Ir₃Nb₄Rh (space group Pmmm, No. 47)
functional: GGA-PBEsol
mean atomic volume: 15.5 Å³ per atom

AlRu (space group P4₂/mmc, No. 131)
functional: TPSS
mean atomic volume: 14.1 Å³ per atom
measured: AlRu (Pm-3m): volume 13.39 Å³/atom (diffraction)

As₂Y₃ (space group P3̄m1, No. 164)
functional: r2SCAN+rVV10
layer exfoliation energy: 113.1 meV Å⁻²
E_exfol/atom: 323 meV per atom
N(EF) of the monolayer: 0.40 per eV per atom
Φ_monolayer: 3.40 eV
net moment μ_net of the free-standing layer: 2.08 μB per formula unit

GaPdPt₂ (space group P4/mmm, No. 123)
functional: TM
enthalpy of formation: -0.42 eV/atom